Calculated properties

Measurements on unstrained GaAs (F-43m) find a highest zone-centre phonon of 269.1 cm⁻¹ (polycrystal, 295 K, micro-Raman). zinc-blende GaAs (F-43m) (+2.4% uniaxial strain along [110]) was studied in vdW-DF-cx (remark: without LO-TO splitting), where its highest phonon wavenumber at q = 0 (without LO–TO splitting) equals 261 cm-1. Within DFT-PBE, Ba2TlO (Cmme) is found to have a mass per unit volume of 5.30 g cm⁻³, a ΔE vs. competing phases of 59 meV/atom, an energy of cohesion of 3.63 eV atom⁻¹ and an electronic density of states at the Fermi level N(E_F) of 0.56 per eV per atom. Within revPBE, the (010) surface of orthorhombic NiGe (Pnma) (3.5 Å film) is found to have a work function Φ of 4.71 eV. Within r2SCAN+rVV10, CsAg3Te2 (C2/m) is found to have a mass per unit volume of 6.70 g cm⁻³ and an energy of cohesion of 3.03 eV atom⁻¹. RbCrSCl (P4/nmm) was studied in r2SCAN+rVV10, averaged at 300 K, where its average hole effective mass equals 5.84 m_e. Within DFT-HSE06, double perovskite Ba2ScTaO6 (Fm-3m) is found to have a net magnetic moment μ of 0.00 Bohr magnetons per atom. Ta2Si (I4/mcm) (at 4 GPa) was studied in DFT-PBEsol, where its volumetric strain equals -1.682 %. Within r2SCAN+rVV10, LiCaSb (Pnma) is found to have a ΔH_f of -1.11 eV atom⁻¹. ice XIc (H2O) was studied in r2SCAN+D4, where its net magnetic moment μ equals 0.00 Bohr magnetons per atom. Pt2CuAg (P4/mmm) was studied in optB88-vdW, where its calculated E_g equals 0.00 eV. Li2EuGe (Pmmn) was studied in DFT-r2SCAN, where its mass per unit volume equals 4.49 g cm⁻³, its ΔE vs. competing phases equals -19 meV/atom, its energy of cohesion equals 2.79 eV atom⁻¹ and its electronic density of states at the Fermi level N(E_F) equals 0.39 per eV per atom. Pt4TlAs4P2 (C2/c) was studied in DFT-r2SCAN, where its mass per unit volume equals 10.84 g cm⁻³, its ΔE vs. competing phases equals 54 meV/atom, its energy of cohesion equals 4.43 eV atom⁻¹ and its electronic density of states at the Fermi level N(E_F) equals 0.30 per eV per atom.